{"compound": "CsNaMg2Bi2", "space_group": "P4mm", "method": "r²SCAN+rVV10", "volume [Å³ per atom]": 35.5}
{"compound": "AcSCl", "space_group": "F-43m", "method": "PET-OMat-S (machine-learned potential)", "volume [Å³ per atom]": 29.3}
{"compound": "SrCa6O(PO4)4", "space_group": "R-3m", "method": "r2SCAN", "volume [Å³ per atom]": 12.8}
{"compound": "ZnGa2TeO6", "space_group": "C2/c", "method": "r2SCAN", "volume [Å³ per atom]": 12.1}
{"compound": "Li3ScNi2", "space_group": "Pm", "method": "r2SCAN", "volume [Å³ per atom]": 16.9}
{"compound": "Zr4TaC4", "space_group": "I4/m", "method": "PBEsol", "volume [Å³ per atom]": 13.7}
{"compound": "Mg3CdSTe3", "space_group": "R3m", "method": "r2SCAN", "volume [Å³ per atom]": 31.1}
{"compound": "LaNi2PC", "space_group": "Cmcm", "method": "r2SCAN", "volume [Å³ per atom]": 14.1}
{"compound": "Cu3Se2", "space_group": "R32", "system": "at 8 GPa", "experiment": "Cu3Se2 (P-421m) at ambient pressure: volume 17.56 Å³/atom (diffraction)", "method": "r²SCAN+SOC", "volume [Å³ per atom]": 15.5}
{"compound": "Zr3TaW2TcNiC4", "space_group": "P4mm", "method": "PBEsol", "volume [Å³ per atom]": 12.9}
{"compound": "Y2ZnTiO6", "space_group": "R-3", "method": "HSE06", "volume [Å³ per atom]": 11.6}
{"compound": "PrN2", "space_group": "C2/c", "method": "r2SCAN", "volume [Å³ per atom]": 14.5}